Calculated properties

Compound  Symmetry  measured  Method  Result
BaHI  P4/nmm, no. 129  -  r2SCAN+rVV10  shear modulus 18 GPa; Young's modulus 44 GPa
RbK2GdV2O8  P-3m1, no. 164  -  r²SCAN  shear modulus 27.9 GPa; Young's modulus 70.4 GPa; Poisson ratio 0.26; density 3.86 g/cm³; hydrostatic bulk modulus 47.9 GPa; universal anisotropy index 0.86
B8 BaO  -  BaO (rock salt, Fm-3m): shear modulus 35.55 GPa (single crystal, 298 K, Hill average from single-crystal constants, ultrasonic pulse)  r²SCAN  shear modulus 30 GPa; Young's modulus 79 GPa
AgAuAl2Te4 (silver gold aluminum telluride)  I-4, no. 82  -  r2SCAN+rVV10  shear modulus 18.6 GPa; Young's modulus 50.0 GPa; Poisson ratio 0.35; density 6.04 g/cm³; hydrostatic bulk modulus 54.4 GPa; universal anisotropy index 0.77
LaCeN3  Cmcm  -  r²SCAN  shear modulus 77 GPa; Young's modulus 196 GPa
orthorhombic PrGaO3  -  -  r²SCAN  shear modulus 90 GPa; Young's modulus 231 GPa
CaYNiFeO6  Pc, no. 7  -  r2SCAN+U  shear modulus 84 GPa; Young's modulus 217 GPa
BaAgAs (barium silver arsenide)  P6_3/mmc, no. 194  -  r2SCAN+rVV10  shear modulus 34.3 GPa; Young's modulus 84.8 GPa; Poisson ratio 0.24; density 6.49 g/cm³; hydrostatic bulk modulus 51.5 GPa; universal anisotropy index 0.24
Sm3TlC  Pm-3m  -  r²SCAN  shear modulus 57.3 GPa; Young's modulus 137 GPa; Poisson ratio 0.19; density 8.66 g/cm³; hydrostatic bulk modulus 74.0 GPa; universal anisotropy index 0.02
Fe2Si (iron silicide)  P-3m1, no. 164  -  r²SCAN  shear modulus 149 GPa; Young's modulus 371 GPa
Tm2O3  Ia-3  shear modulus 69.4 GPa (on a polycrystal), Young's modulus 185 GPa (polycrystal, compiled measured moduli), Poisson's ratio 0.292 (Mn2O3 type, polycrystal, 293 K, 96% dense, resonance), density 8.83 g/cm³ (cubic, theoretical density), bulk modulus 130 GPa (293 K)  r²SCAN  shear modulus 75.0 GPa; Young's modulus 196 GPa; Poisson ratio 0.30; density 9.15 g/cm³; hydrostatic bulk modulus 166 GPa; universal anisotropy index 0.10
Sc3ZrC2Te2  P3m1, no. 156  -  r²SCAN  shear modulus 74.4 GPa; Young's modulus 183 GPa; Poisson ratio 0.23; density 5.74 g/cm³; hydrostatic bulk modulus 114 GPa; universal anisotropy index 0.05